## LiLu4InS8 [F-43m]
GGA-PBEsol results
hole mass (harmonic mean over directions): 0.479 m_e

## zinc-blende CdTe [F-43m], at 2 GPa
r²SCAN results
hole mass (harmonic mean over directions): 0.213 m_e
experimental value: CdTe (zincblende, F-43m) at ambient pressure: hole mass 0.63 m_e (300 K)

## CdZnGe4O10 [Amm2, #38], -1.6% biaxial strain in the (001) plane
r²SCAN results
remark: doubtful
hole mass (harmonic mean over directions): 1.282 m_e

## SnSrHfTiO6 [Pmm2, #25]
GGA-PBEsol results
hole mass (harmonic mean over directions): 0.537 m_e

## YSc2In2N5 [Immm, #71], +0.8% biaxial strain in the (001) plane
GGA-PBE results
remark: doubtful
hole mass (harmonic mean over directions): 0.480 m_e

## Cu2O [Pn-3m], -0.5% biaxial strain in the (001) plane
GGA-PBEsol results
hole mass (harmonic mean over directions): 0.345 m_e
energy relative to the unstrained cell: 0.121 meV/atom
mean in-plane stress, positive in tension: -0.198 GPa
experimental value: unstrained Cu2O (cuprite, Pn-3m): hole mass 0.58 m_e

## TiSiC2 [P3m1, #156]
DFT-LDA results
hole mass (harmonic mean over directions): 0.368 m_e

## Al3Si6N11 [P4bm]
PBE+rVV10L results
hole mass (harmonic mean over directions): 1.262 m_e

## BAlN2 [Pmc21, #26]
GGA-PBE results
remark: doubtful
hole mass (harmonic mean over directions): 0.925 m_e

## rhombohedral lanthanum oxyfluoride
GGA-PBEsol results
hole mass (harmonic mean over directions): 2.158 m_e

## w-aluminum nitride, +1.5% biaxial strain in the (0001) plane
GGA-PBE results
hole mass (harmonic mean over directions): 0.642 m_e
energy relative to the unstrained cell: 6.340 meV/atom
mean in-plane stress, positive in tension: 6.328 GPa

## w-boron nitride [P63mc, #186], +0.8% biaxial strain in the (11-20) plane
GGA-PBEsol results
hole mass (harmonic mean over directions): 0.688 m_e
shear modulus (Hill average): 379.2 GPa
Young's modulus (Hill average): 845.0 GPa
energy relative to the unstrained cell: 2.353 meV/atom
mean in-plane stress, positive in tension: 8.062 GPa
experimental value: BN (hexagonal, P63/mmc): Young's modulus 33.9 GPa (ceramic, 297 K, hot-pressed, 97% BN, perpendicular to molding pressure); unstrained BN (zincblende, F-43m): shear modulus 410 GPa (ceramic, resonance ultrasound spectroscopy with micromechanics correction)

## cubic BAs [F-43m], -1.5% biaxial strain in the (001) plane
PBE+D3(BJ) results
hole mass (harmonic mean over directions): 0.234 m_e
energy relative to the unstrained cell: 6.091 meV/atom
mean in-plane stress, positive in tension: -4.898 GPa

## cubic barium fluoride, at 7.5 GPa
LDA (VWN) results
remark: doubtful
hole mass (harmonic mean over directions): 2.955 m_e

## Cd2SSe [P-4m2, #115]
GLLB-SC results
hole mass (harmonic mean over directions): 0.306 m_e

## GaBNP [P3m1], +2.4% biaxial strain in the (0001) plane
AM05 results
hole mass (harmonic mean over directions): 0.386 m_e
energy relative to the unstrained cell: 16.34 meV/atom
mean in-plane stress, positive in tension: 9.020 GPa